BaSiF6 in R-3m by r²SCAN, at 300 K with vibrations => V(300 K) from r2SCAN with phonon contributions 13.33 Å^3/atom [lab value: volume = 13.08 Å³/atom (diffraction)]
TiNbCP in P4/mmm by r²SCAN+D3(BJ) => elastic stiffness coefficient c33 475.1 GPa, elastic stiffness coefficient c44 99.69 GPa, Poisson's ratio (Voigt–Reuss–Hill average) 0.234, polycrystalline longitudinal elastic wave velocity v_l 8.240 km/s, shear sound speed (polycrystalline) 4.856 km/s, elastic Debye temperature θ_D 680.0 K